With DFT-PBEsol, we obtain for BaSrZn2In2 (P-3m1) a compression modulus of 38 GPa. With r²SCAN+rVV10, we obtain for PbSn7O16 (Cmmm) a compression modulus of 204 GPa. With DFT-r2SCAN, we obtain for Rh2Ir2Si3Sb (P2_1/c) a compression modulus of 199 GPa. With DFT-r2SCAN, we obtain for ScGaAl (P6_3/mmc) a compression modulus of 91 GPa. Calculations on MoAl5 (R32) with DFT-HSE06 yield a compression modulus of 129 GPa. With DFT-r2SCAN, we obtain for Rh2TiS4 (C2/m) a compression modulus of 104 GPa. With DFT-r2SCAN, we obtain for YRuB2 (Pnma) a compression modulus of 191 GPa. Calculations on filled skutterudite PrFe4P12 with PBE0 yield a compression modulus of 168 GPa. With DFT-r2SCAN, we obtain for CaNiCuGa2 (I-4m2) a compression modulus of 81 GPa. With r²SCAN+rVV10, we obtain for C3H6KNO5 (P2_1/c) a compression modulus of 26 GPa. Calculations on LiTl2Er2W4O16 (P1) with r²SCAN+U yield a compression modulus of 111 GPa. Calculations on SrIr2Ga5 (Immm) with DFT-r2SCAN yield a compression modulus of 72 GPa. As measured, VB2 (P6/mmm) has a bulk modulus of 262 GPa (high-pressure X-ray diffraction). Calculations on AlB2-type VB2 (P6/mmm) with vdW-DF2 yield a compression modulus of 257 GPa. Calculations on LaSc3 (P-6m2) with DFT-r2SCAN yield a compression modulus of 44 GPa. With DFT-r2SCAN, we obtain for CaMn2F6 (P-31m) a compression modulus of 76 GPa. Calculations on Mn5Ni (Amm2) with DFT-r2SCAN yield a compression modulus of 95 GPa. With r²SCAN+rVV10, we obtain for Ag3SnSe2S2 (C2) a compression modulus of 58 GPa. Calculations on Sc5PS4 (Immm) with DFT-r2SCAN yield a compression modulus of 105 GPa. With DFT-r2SCAN, we obtain for FeCo10B3 (Fm-3m) a compression modulus of 224 GPa. Calculations on Ag2ZrSe3 (P1) with DFT-r2SCAN yield a compression modulus of 46 GPa. Calculations on Rb2AuI (R3m) with DFT-PBEsol yield a compression modulus of 11 GPa. With PET-OMat-S (machine-learned potential), we obtain for Ru4Rh3 (I4/mmm) a compression modulus of 273 GPa. With DFT-r2SCAN, we obtain for LaY2GaN (P4/mmm) a compression modulus of 85 GPa. With DFT-PBEsol, we obtain for BaAuP (I4_1md) a compression modulus of 69 GPa.